First-principles data

Formula & Symmetry & Case & Method & Remark & Result & measured \\
\hline
monoclinic Sc3Ir7Si4 & C2/m & - & DFT (r2SCAN) & - & mean interband ε″ (800–2500 nm) 37 & - \\
amorphous La2Si2O7 & - & N on O's site, mean over sites & hybrid DFT (HSE06) & this method failed its lab check; a learned potential made the glass & Anderson effective correlation energy U for the 0 charge state 0.25 eV & - \\
orthorhombic Mn2IrAl & Pnma & - & DFT (r2SCAN) & - & average volume per atom 13.8 Å3/atom & - \\
orthorhombic TiRe3Pd10Cu2 & Pmmm & - & BEEF-vdW & - & magnetic moment 0.49 Bohr magnetons per atom & - \\
hexagonal Hf6RuAs2 & P-62m & - & DFT (r2SCAN) & - & reflectance (λ = 450 nm) 49 %; reflectance (λ = 550 nm) 51 %; reflectance (λ = 633 nm) 58 %; reflectance (λ = 650 nm) 59 % & - \\
amorphous ZrO2 covered by largely disordered Zr3Ti, with 4.5 O/nm² at the interface & - & - & DFT (r2SCAN) & a learned potential made the glass; this method failed its lab check & effective metal work function 3.546 eV & - \\
W2CuAl4Si & P-4m2 & - & DFT (r2SCAN) & - & theoretical density 8.33 g/cm^3; energy relative to the most stable decomposition products 86 meV atom⁻¹; crystal binding energy relative to isolated atoms 5.00 eV/atom; DOS at the Fermi level 0.44 per eV per atom & - \\
cubic V6ZnSb & Pm-3 & - & HSEsol+SOC & - & average volume per atom 13.6 Å3/atom & - \\
hexagonal AgCuCr2O4 & P-6m2 & - & r2SCAN+U & - & magnetic moment 0.00 Bohr magnetons per atom & - \\
cubic CrAsTe & P213 & - & DFT (r2SCAN) & - & electron band mass 1.50 mₑ & - \\
orthorhombic Y4GeSi3 & Pmm2 & - & DFT (r2SCAN) & - & nearest-neighbour spacing d(Si–Si) 2.51 Å; shortest Ge–Si distance 2.57 Å; shortest Y–Ge distance 2.96 Å; shortest Y–Si distance 2.96 Å & - \\
orthorhombic Cs3HgBr5 & Pnma & - & r2SCAN+rVV10 & - & mean Bader charge on cesium atoms 0.85 e; mean Bader charge on mercury atoms 0.66 e; mean Bader charge on bromine atoms -0.64 e & - \\
tetragonal ReGeSb & P4/nmm & - & DFT-PBEsol & - & theoretical density 11.81 g/cm^3; DOS at the Fermi level 0.50 per eV per atom & - \\
tetragonal Hf2MnFe5B2 & P4/mbm & - & DFT (r2SCAN) & - & magnetic moment 1.01 Bohr magnetons per atom & - \\
amorphous Fe52Co16B32 alloy (at.%) & - & - & DFT (r2SCAN) & a learned potential made the glass & harmonic c_V at 500 K 0.550 J/(g K); harmonic c_V at 600 K 0.563 J/(g K) & - \\
cubic SrLaNi4 & F-43m & - & PET-OMat-S (machine-learned potential) & - & formation energy from the elements -0.16 eV/atom & - \\
orthorhombic Ca5Al2P6 & Pbam & P vacancy, Wyckoff site 4h, x = 0.01, y = 0.41, z = 0.5 & DD-RSH-CAM & further charges may be stable & (+1/0) donor level above the valence band 0.76 eV; (+1/0) donor level below the conduction band 0.53 eV; (0/-1) acceptor level above the valence band 1.03 eV; (0/-1) acceptor level below the conduction band 0.26 eV & - \\
HfTiVN3 & P3m1 & +0.8% biaxial strain in the (0001) plane & hybrid DFT (HSE06) & - & density of states within about 0.2 eV of the Fermi energy 0.368 states/eV per atom; E_strain 1.977 meV atom⁻¹; average in-plane stress (tensile positive) 3.976 GPa & - \\
cubic La3Rh3Bi4 & I-43d & - & r2SCAN+rVV10 & - & density of states at the Fermi level with spin-orbit coupling 0.78 per eV per atom & - \\
tetragonal Y2Cu3ZnGe4 & P-4m2 & - & DFT (r2SCAN) & - & average volume per atom 17.1 Å3/atom & - \\
YTaO4(11-1) covered by Ba2HfS4(001) & - & - & r2SCAN+rVV10 & - & interfacial work of separation 0.61 J/m^2; shortest nearest-neighbor distance across the interface 2.63 Å; interface dipole potential step ΔV -1.27 eV & - \\
Sr2MnO4 & I4/mmm & - & GW (G0W0 from r2SCAN) & - & theoretical smallest direct gap 2.58 eV; theoretical E_g^SOC 2.55 eV; QP renormalization factor Z_VBM 0.70; quasi-particle pole strength at the conduction band bottom 0.70 & - \\
orthorhombic V15Mn & Cmmm & - & DFT (r2SCAN) & - & magnetic moment 0.08 Bohr magnetons per atom & - \\
PbFCl-type SrClF & - & - & RPBE & - & formation energy from the elements -3.14 eV/atom & - \\
monoclinic VP2O6 & C2/c & - & r2SCAN+U shifted to the HSE06 gap & - & E_onset (direct absorption, α = 1/μm) 4.71 eV; theoretical excess of the optical onset over the energy gap 0.55 eV; E_onset (direct absorption, α = 10/μm) 5.67 eV; coefficient of direct absorption for 589 nm light 0.00 per μm; ideal solar cell efficiency η (thickness L = 0.5 μm, direct absorption) 0.0 % & - \\
trigonal RaSr2As2 & P-3m1 & - & r2SCAN+rVV10 & - & theoretical smallest direct gap 1.71 eV; theoretical E_g^SOC 1.70 eV & - \\
orthorhombic Zr3RhO & Cmcm & - & DFT (r2SCAN) & - & real dielectric function ε_1(633 nm) -0.85; optical dielectric constant (imaginary part, 633 nm) 20 & - \\
monoclinic SnP4O12 & C2/c & - & DFT (r2SCAN) & - & shortest P–O distance 1.47 Å; shortest Sn–O distance 2.10 Å & - \\
paramontroseite VO2 & Pnma & - & r2SCAN+U & - & average volume per atom 10.7 Å3/atom & volume 11.21 Å³/atom (diffraction) \\
tetragonal LuPtGe3 & I4mm & - & MS2 & doubtful: it includes the strain energy of another functional's geometry & formation energy from the elements -0.49 eV/atom & - \\
orthorhombic La8MgGa2 & Immm & - & DFT (r2SCAN) & - & La 5d orbital occupancy per atom 2.4; band center ε_5d − E_F of occupied La states -1.11 eV; La 4f orbital occupancy per atom 0.1; band center ε_4f − E_F of occupied La states -0.76 eV; Ga 4s orbital occupancy per atom 1.2; band center ε_4s − E_F of occupied Ga states -5.88 eV & - \\
ScRh4Zn8 & I4/mmm & - & DFT (r2SCAN) & - & ρλ along the worst axis 23.8 ×10⁻¹⁶ Ω m² & - \\